Computed values

ordered Mg0.5Zn0.5O in P-4m2, #115, -2% equibiaxial strain in (100) by PBE+rVV10L => electron effective mass 0.26 m_e
Li2PtH4 in I4/mmm, #139 by G0W0 with spin-orbit coupling => calculated E_gap 3.6 eV
Ga2NP in P3m1, #156 by DFT-r2SCAN => density of electronic states g(E) within roughly 0.2 eV on either side of the Fermi level 0.060 states/eV per atom
Fe2SiO6 in P312 by r2SCAN+U => V/N 9 Å³ per atom
scheelite-type barium tungstate in I41/a, #88 by DFT-PBEsol (remark: doubtful) => density ρ 6.481 g/cm^3 [expt.: density 6.35 g/cm³ (tetragonal)]
1T-TiSe2 in P-3m1, sheet, 4 layers by PBE+D3(BJ) => cleavage energy Ecl 0.6 J/m²
Cd2Zn2Se2TeS in P3m1, #156, SL with (m, n) = (2, 2) by HSE06@PBE => calculated E_gap 1.2 eV
CsMnF4 in P3, #143 by the learned potential PET-OMATPES, at its own relaxed structure and not DFT's => volume after relaxation with a machine learning potential 21.18 Å³ per atom, MLIP formation energy (MLIP-relaxed structures) -2.992 eV atom⁻¹, MLIP energy above competing phases (MLIP-relaxed structures) 38 meV/atom [expt.: CsMnF4 (P4/nmm): volume 16.66 Å³/atom (diffraction)]
Cr2SeCl8 in C2/m, #12 by r2SCAN+rVV10 => maximum on-site magnetic moment 2.71 Bohr magnetons, μ_0M_s 0.00 T, energy gain of the FM state over the most stable alternative spin configuration -2 meV per magnetic atom
Zr2Cu in I4/mcm, #140 by DFT-r2SCAN => logarithmic average phonon frequency ω_log in r2SCAN 10.2 meV, λL (clean limit, r2SCAN) 84 nm, clean-limit coherence length (r2SCAN) 9 nm, superconducting gap variation over the Fermi surface (r2SCAN) 32 %, electron–phonon coupling constant times mean square phonon energy in r2SCAN 250 meV²
Cs2ClF3 in I4mm, #107 by DFT-r2SCAN => formation enthalpy -2.1 eV atom⁻¹
KLiTe in P4/nmm, #129 by DFT-PBEsol => lowest Γ-point phonon frequency excluding acoustic modes (imaginary reported as negative) 68.41 cm⁻¹, average lattice thermal conductivity at 300 K 2.338 W/(m·K), lattice thermal conductivity perpendicular to the c axis at 300 K 2.801 W/(m·K), lattice thermal conductivity κL along c at 300 K 1.411 W/(m·K), lattice thermal conductivity (κxx + κyy + κzz)/3 at 300 K with one isotope per element 2.432 W/(m·K)
manganese tungstate (MnWO4) in Cmcm, #63 by r2SCAN+U => density ρ 5.84 g/cm^3, energy above the convex hull of competing phases 74 meV/atom [expt.: MnWO4 (huebnerite, P2/c): density 7.234 g/cm³ (calculated from lattice constants, X-ray cell)]
Be3HgTe4 in P-43m, #215 by DFT-PBEsol => compression modulus 55 GPa
MoRuCo2 in P4/mmm by DFT-PBEsol (remark: without LO-TO splitting) => ω_max(Γ) 238 cm⁻¹
hexagonal lanthanum oxysulfide, at p = 6 GPa by DFT-PBEsol => cell length a 3.959 angstrom, lattice parameter c 6.746 angstrom, density ρ 6.199 g/cm^3, mean NN distance 2.486 angstrom, min. La–1NN distance 2.370 angstrom, first-shell La bond distance (max.) 2.382 angstrom [expt.: La2O2S (A-type rare earth oxide, P-3m1): a = 4.051, c = 6.943 Å; La2O2S (P-3m1) at ambient pressure: density 5730 kg/m³]
Cd2Zr3Te8 in R-3m, #166, spin polarisation off by r2SCAN+rVV10 => formation enthalpy -0.8 eV atom⁻¹
ordered Sn0.75Si0.25O2 in Cmmm, #65 by SevenNet-0 (machine-learned potential) => formation enthalpy -1.9 eV atom⁻¹
LiIr2Zn2 in R-3m, #166, wavelength: 517, thickness: 10 by r2SCAN+rVV10, for the best-conducting or the mean polarisation (remark: above a zero of ε1 at 1.78 eV that is too damped to count) => lowest plasmon excitation energy (polarization-averaged or polarized along the best-conducting direction) 12.14 eV
Ti2CSn MAX phase by DFT-r2SCAN => formation enthalpy -0.8 eV atom⁻¹
CsCl-type lanthanum monotelluride by DFT-PBE => density ρ 7.22 g/cm^3, E_coh per atom 4.79 eV atom⁻¹, D(EF) 0.72 per eV per atom [expt.: LaTe (cubic, Fm-3m): density 6.68 g/cm³ (theoretical density)]
antifluorite dipotassium oxide by PET-MAD-S 1.6+D3(BJ) (machine-learned potential) => average lattice thermal conductivity at 300 K 4.539 W/(m·K), lattice thermal conductivity (κxx + κyy + κzz)/3 at 300 K with one isotope per element 4.557 W/(m·K)
monoclinic CuMnO2 by r2SCAN+rVV10 => V/N 11 Å³ per atom [expt.: volume 11.38 Å³/atom (diffraction)]
Mg3Cu5O8 in Pm by DFT-PBE => density of electronic states g(E) within roughly 0.4 eV on either side of the Fermi level 0.799 states/eV per atom, spin polarization near EF -21.42 %, largest local spin magnetic moment μ_spin 0.390 Bohr magnetons